DFT results

formula & space group & theory & isochoric heat capacity (50 K) [J/(mol K)] & isochoric heat capacity (100 K) [J/(mol K)] & isochoric heat capacity (200 K) [J/(mol K)] & isochoric heat capacity (298 K) [J/(mol K)] & isochoric heat capacity (600 K) [J/(mol K)] & isochoric heat capacity (1000 K) [J/(mol K)] & experimental value \\
\hline
magnesium aluminum chromium sulfide Mg$_2$AlCr$_3$S$_8$ & R$\bar{3}$m & r2SCAN & 36 & 134 & 259 & 304 & 337 & 344 & - \\
Cu2WTe4 & P-42m & r2SCAN+rVV10 & 74.9 & 127.4 & 159.6 & 167.3 & 172.9 & 173.6 & - \\
AlCs$_2$O$_{10}$P$_3$ & P2$_1$/c & r2SCAN & 67 & 122 & 206 & 262 & 344 & 376 & - \\
scandium indium oxide Sc$_2$In$_4$O$_9$ & P$\bar{3}$c1 & r2SCAN & 38 & 114 & 236 & 296 & 351 & 366 & - \\
C$_{10}$H$_{14}$CdN$_4$O$_4$ & P$\bar{1}$ & r2SCAN+rVV10 & 86 & 168 & 251 & 323 & 515 & 644 & - \\
iron zirconium sulfide FeZr$_2$S$_4$ & Cm & r2SCAN & 29.4 & 82.6 & 137.9 & 156.1 & 169.4 & 172.9 & - \\
Be$_2$SSe & I$\bar{4}$2d & r2SCAN & 9.2 & 28.4 & 58.8 & 75.6 & 92.4 & 97.2 & - \\
Ca$_2$OP$_2$Sr$_2$ & I4/mmm & r2SCAN & 43.4 & 99.4 & 144.9 & 159.6 & 170.8 & 172.9 & - \\
Sr2NiMoO6 & I4/m & r2SCAN+U & 38 & 95 & 164 & 199 & 234 & 243 & heat capacity = 202.3 J/(mol K) (298.15 K, adiabatic calorimetry) \\
bismuth tantalum oxide Bi$_4$Ta$_2$O$_{11}$ & P$\bar{1}$ & r2SCAN & 92 & 182 & 294 & 347 & 400 & 415 & Bi4Ta2O11 (phase not stated): heat capacity = 363.2 J/(mol K) (298.15 K) \\
sodium phosphide Na$_4$P$_3$ & Cmcm & r2SCAN & 45.5 & 106.4 & 149.1 & 161.7 & 171.5 & 173.6 & - \\
LuNaP$_2$S$_6$ & P$\bar{1}$ & r2SCAN & 61 & 125 & 187 & 214 & 239 & 245 & - \\